First-principles data

With r2SCAN+rVV10, we obtain for KLi$_3$Se$_2$ (space group P$\bar{3}$m1) a cell volume per atom of 20.4 Å³/atom.
Calculations on TiSi$_2$O$_6$ (space group C2) (-1.5% biaxial strain in the (001) plane) with DFT (PBE) yield a cell volume per atom of 14.9 Å³/atom.
In experiments on ScAu (Pm-3m), the volume is 19.14 Å³/atom (diffraction). With r2SCAN meta-GGA, we obtain for B2 ScAu a cell volume per atom of 19.4 Å³/atom.
Calculations on Sc2Ir (space group I4/mcm) with r2SCAN meta-GGA yield a cell volume per atom of 20.1 Å³/atom.
With DFT (PBE), we obtain for Cs$_3$AuSn$_4$ (space group Pmmn) a cell volume per atom of 45.1 Å³/atom.
Experiment gives Na2W2O7 (Cmce) a volume of 14.36 Å³/atom (diffraction). Calculations on Na$_2$W$_2$O$_7$ (space group Cm) with r2SCAN+U yield a cell volume per atom of 13.6 Å³/atom.
Experiment gives AlBO3 (R-3c) a volume of 7.91 Å³/atom (diffraction). Calculations on calcite-type AlBO$_3$ with r2SCAN+rVV10 yield a cell volume per atom of 7.8 Å³/atom.
Calculations on Ta$_2$WCu (space group P4/mmm) with r2SCAN meta-GGA yield a cell volume per atom of 15.9 Å³/atom.
Experimentally, MgO (Fm-3m) has a volume of 9.34 Å³/atom (296 K, diffraction). Calculations on periclase (MgO) with WC yield a cell volume per atom of 9.4 Å³/atom.
Calculations on Mg3ZnCd2Te6 (space group P31m) with r2SCAN meta-GGA yield a cell volume per atom of 33.4 Å³/atom.
As measured, Pt3Pb (Pm-3m) has a volume of 16.71 Å³/atom (diffraction). With r2SCAN meta-GGA, we obtain for Cu3Au-type Pt$_3$Pb a cell volume per atom of 17.1 Å³/atom.
With HSEsol, we obtain for Li$_3$BiF$_6$ (space group P6$_3$/m) a cell volume per atom of 11.9 Å³/atom.
With DFT (PBE), we obtain for GdTh$_2$As$_2$Te (space group P6$_3$/mmc) a cell volume per atom of 28.2 Å³/atom.
Calculations on HfTiN$_2$ (space group R3m) with rVV10 yield a cell volume per atom of 13.7 Å³/atom.
When HfNiSn (F-43m) is measured, the volume is 18.76 Å³/atom (diffraction). With PW91, we obtain for MgAgAs-type HfNiSn a cell volume per atom of 19.1 Å³/atom.
Calculations on MgZnO$_2$ (space group R3m) (-0.75% biaxial strain in the (0001) plane) with DFT (PBEsol) yield a cell volume per atom of 11.7 Å³/atom.
As measured, GeO2 (P42/mnm) has a volume of 9.26 Å³/atom (diffraction). With r2SCAN+U, we obtain for GeO$_2$ (space group I4$_1$/amd) (no spin) a cell volume per atom of 10.3 Å³/atom.
With r2SCAN meta-GGA, we obtain for PtAu (space group P4/mmm) a cell volume per atom of 16.3 Å³/atom.
Experiment gives CdSe (P63mc) a volume of 28.05 Å³/atom (diffraction). Calculations on CdSe (space group Cmc2$_1$) with DFT (PBEsol) yield a cell volume per atom of 28.3 Å³/atom.
With r2SCAN+U, we obtain for KLi$_3$F$_4$ (space group P4mm) (no spin) a cell volume per atom of 12.7 Å³/atom.
Calculations on SiGe2N4 (space group P21/m) with PET-OMAD-S (machine-learned potential) yield a cell volume per atom of 11.7 Å³/atom.
Calculations on Heusler ScPd2Al (space group Fm-3m) with DFT-LDA yield a cell volume per atom of 15.2 Å³/atom.
With r2SCAN meta-GGA, we obtain for La$_7$Al (space group P$\bar{6}$m2) a cell volume per atom of 33.5 Å³/atom.
Experimentally, Sr2Si (Pnma) has a volume of 33.35 Å³/atom (diffraction). With DFT (PBE), we obtain for cubic Sr2Si (space group Fm-3m) a cell volume per atom of 37.2 Å³/atom.
With r2SCAN meta-GGA, we obtain for Cd(N$_3$)$_2$ (space group R$\bar{3}$m) a cell volume per atom of 14.1 Å³/atom.
With r2SCAN+U, we obtain for AgMnCrO$_4$ (space group Imma) a cell volume per atom of 11.3 Å³/atom.
Calculations on CaNdAlO$_4$ (space group P4/nmm) with r2SCAN+rVV10 yield a cell volume per atom of 11.7 Å³/atom.
Calculations on Rb$_2$TaCl$_6$ (space group I4/mmm) with r2SCAN+rVV10 yield a cell volume per atom of 27.4 Å³/atom.
Experiment gives MgSb2O6 (P42/mnm) a volume of 10.97 Å³/atom (diffraction). With DFT (PBE), we obtain for MgSb$_2$O$_6$ (space group P$\bar{3}$1m) a cell volume per atom of 12.2 Å³/atom.
With r2SCAN meta-GGA, we obtain for CuPd$_2$F$_6$ (space group P2$_1$/c) a cell volume per atom of 13.1 Å³/atom.
Calculations on SnGeO$_3$ (space group C2/m) with r2SCAN meta-GGA yield a cell volume per atom of 16.5 Å³/atom.
With r2SCAN meta-GGA, we obtain for H6 Li3 Mn1 Na1 (space group No. 166) a cell volume per atom of 9.8 Å³/atom.